Simulation summary

We ran HSE06@PBE on cubic potassium niobate (Pm-3m) (-2% biaxial strain parallel to (001)) and found that its calculated E_g is 3.46 eV.
When rocksalt manganese(II) oxide (Fm-3m) is calculated with PBE0, the V/N is 10.9 Å³/atom. Experiment gives it a volume of 10.96 Å³/atom (diffraction).
We ran DFT (r2SCAN) on SrZnTl (P63/mmc) and found that its B_0 is 37 GPa.
We ran r2SCAN+rVV10 on orthorhombic In2TeS (Pmmn) and found that its magnetic moment is 0.00 μB/atom.
We ran BEEF-vdW on defect chalcopyrite cadmium indium telluride (I-4) (compare: elements) and found that its energy of formation ΔE_f at the BEEF-vdW level is -0.384 eV atom⁻¹ and its BEEF-vdW ensemble spread in E_form is 0.068 eV atom⁻¹.
When tetragonal PbBiO2Cl (I4mm) is calculated with HSE06+D3, the calculated E_g is 2.80 eV. Experiment gives PbBiO2Cl (alloy, I4/mmm) a band gap of 2.4 eV (absorption edge in diffuse reflectance at ambient pressure).
When tetragonal BaIr2P2 (I4/mmm) is calculated with DFT-PBEsol, the B_0 is 110 GPa.
We ran DFT-PBEsol on C15 LaMg2 (Fd-3m) and found that its bulk resistivity at room temperature is 63.9 μΩ cm.
We ran DFT (r2SCAN) on trigonal Ra2PdH4 (P-3m1) and found that its mass density is 6.75 g cm⁻³ and its energy of cohesion is 2.77 eV atom⁻¹.
When InAs (P63/mmc) is calculated with DFT-PBE, the E_f is 0.00 eV atom⁻¹. As measured, InAs (F-43m) has a formation enthalpy of -58.6 kJ/mol, or -0.304 eV/atom (298 K).
We ran HSE06@PBE on orthorhombic Cs2AgTaS4 (Fddd) and found that its calculated E_g is 3.67 eV.
When Fr3NiCl5 (Cmcm) is calculated with r2SCAN+U, the mass density is 4.64 g cm⁻³ and the energy above the convex hull of competing phases is 24 meV atom⁻¹.